Experiment gives Cr2O3 (R-3c) an ordered moment of 2.48 μB (for Cr, by spherical neutron polarimetry). When alpha-Cr2O3 is calculated with PBE+U, the maximum atomic magnetic moment μ_max is 2.43 μB, the μ_0M_s is 0.00 T and the E(lowest non-FM order) − E(FM) is -27 meV per magnetic atom.
When Mn9Be5Si13 (I4mm) is calculated with DFT-r2SCAN (remark: the magnetic order is undecided), the maximum atomic magnetic moment μ_max is 0.16 μB, the μ_0M_s is 0.03 T, the absolute value of the spin polarization at E_F is 61 % and the E(lowest non-FM order) − E(FM) is 1 meV per magnetic atom.
We ran DFT-r2SCAN on CuPSe3 (P-31m) (remark: the magnetic order is undecided) and found that its maximum atomic magnetic moment μ_max is 0.06 μB, its μ_0M_s is 0.02 T, its absolute value of the spin polarization at E_F is 1 % and its E(lowest non-FM order) − E(FM) is 0.3 meV per magnetic atom.
We ran DFT-r2SCAN on MoNi3Sr3Na9F24 (P1) (remark: the magnetic order is undecided) and found that its maximum atomic magnetic moment μ_max is 1.71 μB, its μ_0M_s is 0.20 T and its E(lowest non-FM order) − E(FM) is 0.0 meV per magnetic atom.